Imma MgB7(011) on I4/mmm Ba2ZnN2(110) by r2SCAN+rVV10 -> ideal work of separation (W_sep) 2.31 J m⁻², closest atomic contact across the interface 1.51 Å, interfacial dipole 2.76 eV
IrCu₃ [C2/m] by rMS-RPBEl -> density of states N(E) averaged over approximately EF ± 0.2 eV 0.666 states/eV per atom, mean magnitude of the group velocity on the Fermi surface 3.960 10⁵ m/s
SmSF (101) surface [P4/nmm], top layer S, then F, from the bulk band edges by r²SCAN (remark: 4f levels left out) -> E_vac − E_VBM 6.3 eV
BaCoOS [Cmcm] by r²SCAN -> maximum spin moment within an atomic sphere 2.19 Bohr magnetons [measured: ordered moment = 3.017 μB (orthorhombic, BaZnSO type, single crystal, for Co, 100 K, neutron Laue diffraction refinement)]
La₂Mg₅Ag₅ [Pmmm] by r²SCAN -> volume-normalized absorption cross section of a small nanosphere in water (400–700 nm) 29 μm²/μm³, volume-normalized absorption cross section of a small nanosphere in water (700–1350 nm) 4.5 μm²/μm³
NaCaCoH₆ [F4̄3m], cell parameters taken from NaSrCoH₆ by PBEsol -> effective mass of electrons 0.69 mₑ
film of SrHBr(001) on RbLaS₂(101̄4) by r2SCAN+rVV10 with HSE06 band edges -> valence band lineup (SrHBr measured from RbLaS₂) -1.67 eV, conduction band lineup (SrHBr measured from RbLaS₂) -0.321 eV
Sr₂Ge(001)/RuAl₂(101) interface by r2SCAN+rVV10 -> ideal work of separation (W_sep) 1.64 J m⁻², closest atomic contact across the interface 2.71 Å, interfacial dipole -2.69 eV
Ba2SrTeO6 [R-3], Sr vacancy, in the growth that favours it most by r2SCAN with HSE06 band edges -> formation energy in the +2 charge state with the Fermi level at the valence band maximum 0.28 eV, formation energy in the +1 charge state with the Fermi level at the valence band maximum 1.54 eV, formation energy in the 0 charge state with the Fermi level at the valence band maximum 3.39 eV, formation energy in the -1 charge state with the Fermi level at the valence band maximum 3.71 eV, formation energy in the -2 charge state with the Fermi level at the valence band maximum 5.05 eV
CsRb₂TiF₇ [P4/mbm] by r²SCAN -> average volume of cesium atoms by Bader partitioning 34.8 Å^3, average volume of rubidium atoms by Bader partitioning 25.1 Å^3, average volume of titanium atoms by Bader partitioning 6.4 Å^3, average volume of fluorine atoms by Bader partitioning 15.7 Å^3
La₄Rh₄O₁₁ [Pm] by r²SCAN -> average volume of lanthanum atoms by Bader partitioning 17.4 Å^3, average volume of rhodium atoms by Bader partitioning 13.3 Å^3, average volume of oxygen atoms by Bader partitioning 11.2 Å^3
SrCaAu2Ga2 [P-3m1], -3% uniaxial strain along [0001], other dimensions held by PBEsol+D3(BJ)+SOC (remark: doubtful: the k-mesh, or the interpolation on it, may be too coarse) -> density of states N(E) averaged over approximately EF ± 0.2 eV 0.550 states/eV per atom
Mg₂Mn₃O₇ [P1̄] by r2SCAN+U -> B0 141 GPa
Sc₂V₂O₇ [P1̄] by r2SCAN+U -> nearest-neighbour V–O distance 1.74 Å, nearest-neighbour Sc–O distance 2.04 Å
zinc sulfide [P3m1], ε_biax = +2% in the (101̄0) plane, all other strains zero by PET-OMAD-S (machine-learned potential) -> energy relative to the unstrained structure 8.117 meV/atom, mean in-plane stress σ∥ (positive = tensile) 3.250 GPa
LiMgCd3Zn3InS9 [Pm] by r2SCAN+rVV10 -> mass density 4.02 g/cm^3, ΔE vs. competing phases 63 meV/atom, cohesion energy 3.34 eV per atom
BaPd2Pt [R-3m] by r²SCAN -> second-order elastic constant C11 131 GPa, second-order elastic constant C12 93.4 GPa, second-order elastic constant C13 75.7 GPa, second-order elastic constant C33 176 GPa, second-order elastic constant C44 38.2 GPa, second-order elastic constant C14 11.7 GPa
Zr₂Mo₃N₅ [P6̄m2] by r²SCAN -> ΔEf -0.8 eV per atom
Ni₂AuIn [P4/mmm] by PET-OMat-S (machine-learned potential) -> lowest optical phonon frequency at Γ (imaginary shown as negative) 91.96 cm-1
Ba3MoTc2O9 [P63/mmc], double counting: following, bands: r2scan, kelvin: 600 by r2SCAN+DMFT at 600 K -> share of the density of states projected onto magnetic ions at the poorer gap edge in dynamical mean-field theory (0 if there is no gap or a wide band sets it) 0.00 %
Au₇Co [Fm3̄m] by optB86b-vdW (remark: not the ground state) -> density of states N(E) averaged over approximately EF ± 0.2 eV 0.656 states/eV per atom, spin polarization ratio near the Fermi energy -47.79 %, highest spin moment of any atom 1.846 Bohr magnetons
Rb₂NiSnBr₆ [Fm3̄m] by HSE06 -> calculated Eg 2.0 eV
Bi(011̄2)/ML phosphorene by r2SCAN+rVV10 with HSE06 band edges (remark: this method failed a lab check: a barrier's change between two contacts, against spectra) -> n-type SBH 0.448 eV, p-type SBH 1.07 eV
SrZnBiF [P4/nmm] by HSE06 -> calculated Eg 0.5 eV